First-principles data

Compound	Space group	System	experiment	Theory	Remark	Result
triclinic FeNaKSi4O10	P-1	-	volume = 13.89 Å³/atom (diffraction)	r2SCAN+U	-	volume 13.8 Å³ per atom
rutile zinc(II) fluoride	P42/mnm	-	band gap = 7.0 eV	GW (G₀W₀@PBE)	-	calculated band gap 7.05 eV
α-RuP4	P21/c	no spin	RuP4 (r (CdP4 type), P21/c): density = 4.86 g/cm³ (298 K, X-ray density)	DFT (r2SCAN)	-	density 4.82 g/cm³; cohesive energy 4.48 eV/atom
hexagonal OsMn	P63/mmc	-	-	DFT (r2SCAN)	-	density 14.99 g/cm³; cohesive energy 5.70 eV/atom; states at Fermi level 0.774 per eV per atom
10 µm thick 2H-SiC layer with a doping concentration of 3 × 10¹⁵ cm⁻³	-	-	-	Quantum ESPRESSO (PBE)	an upper limit	log10 of the tunnelling current at breakdown -20 A/cm²
hydrogen bromide phase III	-	-	HBr (cubic, Fm-3m): density = 2.78 g/cm³ (100 K)	DFT (r2SCAN)	-	density 2.82 g/cm³; energy above competing phases -195 meV/atom; cohesive energy 2.11 eV/atom
Na5Fe3O8	Cmm2	-	-	r2SCAN+U	-	calculated band gap 0.83 eV
rhombohedral Zr2Cl	R-3m	-	-	r2SCAN+rVV10	-	density 5.31 g/cm³; energy above competing phases 45 meV/atom; cohesive energy 5.44 eV/atom; states at Fermi level 0.61 per eV per atom
Co2AgAl	P-6m2	-	-	DFT-LDA	-	density of states within about 0.2 eV of the Fermi level 1.174 states/eV per atom; mean Fermi velocity 2.305 10⁵ m/s; spin polarisation near the Fermi level -50.77 %; largest spin moment on one atom 0.886 μB
trigonal ZnPbTe2	P3m1	-	-	r2SCAN with spin-orbit coupling	-	band gap with spin-orbit coupling in r2SCAN 0.78 eV
ε-FeO(OH)	Pmn21	-	bulk modulus = 142.8 GPa (powder, energy-dispersive XRD in a multi-anvil press)	DFT (r2SCAN)	-	bulk modulus 137 GPa
tetragonal HgMgS2	P-4m2	-2% isotropic strain within the (001) plane	-	DFT (PBEsol)	-	lattice constant a 4.030 Å; lattice constant c 5.827 Å; density 5.072 g/cm³; mean distance to the nearest neighbour 2.463 Å; shortest distance from S to its first shell of neighbours 2.438 Å; longest distance from S to its first shell of neighbours 2.536 Å